KNbO3 [P4mm] | HSE (remark: without LO-TO splitting) | highest zone-center phonon: 663 cm-1 [expt.: KNbO3 (orthorhombic perovskite, Amm2): highest zone-centre phonon 602 cm⁻¹ (ceramic, 300 K, Raman scattering)]
Fe$_6$SbSi [P4/mmm] | r²SCAN (remark: doubtful: it relaxed to a cell whose proportions differ from the given one's by over 8%; without LO-TO splitting) | highest zone-center phonon: 333 cm-1
ordered Hg$_{0.25}$Cd$_{0.75}$Se [P$\bar{4}$3m] | r2SCAN+rVV10 (remark: without LO-TO splitting) | highest zone-center phonon: 186 cm-1
TiTaWGa [F$\bar{4}$3m] | PET-MAD-S 1.6 (machine-learned potential) (remark: without LO-TO splitting) | highest zone-center phonon: 233 cm-1
BaCo$_2$Sb$_2$ [I4/mmm] | GGA-PBEsol (remark: without LO-TO splitting) | highest zone-center phonon: 233 cm-1
Pt2Al3 [P-3m1], +2.4% uniaxial strain along [0001] | MEAM (force field) (remark: without LO-TO splitting) | highest zone-center phonon: 407 cm-1
RbClO3 [R3m] | LAK (remark: without LO-TO splitting) | highest zone-center phonon: 938 cm-1
Ir$_2$RhAl$_3$ [Cmmm], -2% biaxial strain in the (001) plane | GGA-PBEsol (remark: without LO-TO splitting) | highest zone-center phonon: 363 cm-1